Q: What does r2SCAN, quasi-harmonic to first order, at constant pressure, with the electrons' part, if any give for PrNi5 (P6/mmm)?
A: The heat capacity at constant pressure at 300 K by r2SCAN is 146.4 J/(mol K).
Experimentally, it has a heat capacity of 161.2 J/(mol K) (298.15 K, calorimetry).

Q: What does r2SCAN, quasi-harmonic to first order, at constant pressure, with the electrons' part, if any give for ErGa3 (Pm-3m)?
A: The heat capacity at constant pressure at 300 K by r2SCAN is 100.8 J/(mol K).

Q: What does r2SCAN, quasi-harmonic to first order, at constant pressure, with the electrons' part, if any give for Ba3Lu4O9 (R3, no. 146)?
A: The heat capacity at constant pressure at 300 K by r2SCAN is 347 J/(mol K).

Q: What does r2SCAN, quasi-harmonic to first order, at constant pressure, with the electrons' part, if any give for half-Heusler YPdSb (F-43m)?
A: The heat capacity at constant pressure at 300 K by r2SCAN is 73.5 J/(mol K).

Task: estimate the r2SCAN, quasi-harmonic to first order, at constant pressure, with the electrons' part, if any result for ScCoB2 (Pnma, no. 62).
Answer: heat capacity at constant pressure at 300 K by r2SCAN 71.6 J/(mol K)

Task: estimate the r2SCAN, quasi-harmonic to first order, at constant pressure, with the electrons' part, if any result for Tm3ScNi8Sn4 (P-6m2, no. 187).
Answer: heat capacity at constant pressure at 300 K by r2SCAN 394 J/(mol K)

Q: What does r2SCAN, quasi-harmonic to first order, at constant pressure, with the electrons' part, if any give for Pr2Ni5B4 (C2/m, no. 12)?
A: The heat capacity at constant pressure at 300 K by r2SCAN is 230 J/(mol K).

Q: What does r2SCAN, quasi-harmonic to first order, at constant pressure, with the electrons' part, if any give for LaCo4B4 (P4_2/n, no. 86)?
A: The heat capacity at constant pressure at 300 K by r2SCAN is 177.3 J/(mol K).

Q: What does r2SCAN+rVV10, quasi-harmonic to first order, at constant pressure give for Na2ZnSnS4 (I-42m, no. 121)?
A: The heat capacity at constant pressure at 300 K by r2SCAN is 192.8 J/(mol K).

Q: What does r2SCAN, quasi-harmonic to first order, at constant pressure, with the electrons' part, if any give for Sr2BeSi2O7 (P-421m)?
A: The heat capacity at constant pressure at 300 K by r2SCAN is 203 J/(mol K).

Task: estimate the r2SCAN, quasi-harmonic to first order, at constant pressure, with the electrons' part, if any result for MgNi3B2 (P6_222, no. 180).
Answer: heat capacity at constant pressure at 300 K by r2SCAN 122.4 J/(mol K)

Task: estimate the r2SCAN, quasi-harmonic to first order, at constant pressure, with the electrons' part, if any result for ThRuSi3 (I4mm, no. 107).
Answer: heat capacity at constant pressure at 300 K by r2SCAN 114.0 J/(mol K)

Task: estimate the r2SCAN, quasi-harmonic to first order, at constant pressure result for Na2AgP (Cmcm, no. 63).
Answer: heat capacity at constant pressure at 300 K by r2SCAN 98.0 J/(mol K)

Q: What does r2SCAN, quasi-harmonic to first order, at constant pressure, with the electrons' part, if any give for ErMgGa (P-62m)?
A: The heat capacity at constant pressure at 300 K by r2SCAN is 72.6 J/(mol K).

Task: estimate the r2SCAN, quasi-harmonic to first order, at constant pressure, with the electrons' part, if any result for trinickel boride (Ni3B) (Pnma, no. 62).
Answer: heat capacity at constant pressure at 300 K by r2SCAN 87.2 J/(mol K)
Experimentally, it has a heat capacity of 89.6 J/(mol K) (298 K).

Task: estimate the r2SCAN+rVV10, quasi-harmonic to first order, at constant pressure result for Na4MgBi2 (R3m, no. 160).
Answer: heat capacity at constant pressure at 300 K by r2SCAN 177.8 J/(mol K)

Q: What does r2SCAN+D4, quasi-harmonic to first order, at constant pressure give for Zr2Ir2BiSb (P3m1, no. 156)?
A: The heat capacity at constant pressure at 300 K by r2SCAN is 144.0 J/(mol K).

Task: estimate the r2SCAN, quasi-harmonic to first order, at constant pressure, with the electrons' part, if any result for anti-Ruddlesden–Popper Ca4As2O (I4/mmm, no. 139).
Answer: heat capacity at constant pressure at 300 K by r2SCAN 164.5 J/(mol K)

Q: What does r2SCAN, quasi-harmonic to first order, at constant pressure, with the electrons' part, if any give for Te4O11F2 (C2, no. 5)?
A: The heat capacity at constant pressure at 300 K by r2SCAN is 308 J/(mol K).

Q: What does r2SCAN, quasi-harmonic to first order, at constant pressure, with the electrons' part, if any give for PrNi2Pt3 (P6/mmm, no. 191)?
A: The heat capacity at constant pressure at 300 K by r2SCAN is 148.8 J/(mol K).

Q: What does r2SCAN, quasi-harmonic to first order, at constant pressure, with the electrons' part, if any give for DyPt2Ga2 (P4/nmm, no. 129)?
A: The heat capacity at constant pressure at 300 K by r2SCAN is 124.0 J/(mol K).

Task: estimate the r2SCAN, quasi-harmonic to first order, at constant pressure, with the electrons' part, if any result for Tm2Zn17 (R-3m, no. 166).
Answer: heat capacity at constant pressure at 300 K by r2SCAN 473 J/(mol K)

Q: What does r2SCAN, quasi-harmonic to first order, at constant pressure, with the electrons' part, if any give for Mg3VO4 (R-3m, no. 166)?
A: The heat capacity at constant pressure at 300 K by r2SCAN is 150.4 J/(mol K).

Q: What does r2SCAN, quasi-harmonic to first order, at constant pressure, with the electrons' part, if any give for Li4AgF5 (C2/m)?
A: The heat capacity at constant pressure at 300 K by r2SCAN is 219 J/(mol K).

Q: What does r2SCAN, quasi-harmonic to first order, at constant pressure, with the electrons' part, if any give for Co2AlSi (Fm-3m, no. 225)?
A: The heat capacity at constant pressure at 300 K by r2SCAN is 88.0 J/(mol K).

Q: What does r2SCAN, quasi-harmonic to first order, at constant pressure, with the electrons' part, if any give for MgRuSb (P4/nmm)?
A: The heat capacity at constant pressure at 300 K by r2SCAN is 72.0 J/(mol K).

Task: estimate the r2SCAN, quasi-harmonic to first order, at constant pressure, with the electrons' part, if any result for cubic zinc monosulfide (ZnS).
Answer: heat capacity at constant pressure at 300 K by r2SCAN 45.2 J/(mol K)
In the lab, ZnS (F-43m) shows a heat capacity of 46 J/(mol K) (298.15 K, evaluated table of thermochemical data).

Task: estimate the r2SCAN, quasi-harmonic to first order, at constant pressure, with the electrons' part, if any result for samarium orthoniobate (SmNbO4) (P2/c, no. 13).
Answer: heat capacity at constant pressure at 300 K by r2SCAN 115.8 J/(mol K)

Q: What does r2SCAN, quasi-harmonic to first order, at constant pressure, with the electrons' part, if any give for CsKMg2F6 (Fm-3m)?
A: The heat capacity at constant pressure at 300 K by r2SCAN is 227 J/(mol K).

Q: What does r2SCAN, quasi-harmonic to first order, at constant pressure, with the electrons' part, if any give for Sc3AlN (Pm-3m)?
A: The heat capacity at constant pressure at 300 K by r2SCAN is 109.0 J/(mol K).

Q: What does r2SCAN, quasi-harmonic to first order, at constant pressure, with the electrons' part, if any give for Tm2Ir5B4 (Fmmm)?
A: The heat capacity at constant pressure at 300 K by r2SCAN is 234 J/(mol K).

Q: What does r2SCAN, quasi-harmonic to first order, at constant pressure give for MoAsP (Cmc2_1, no. 36)?
A: The heat capacity at constant pressure at 300 K by r2SCAN is 66.6 J/(mol K).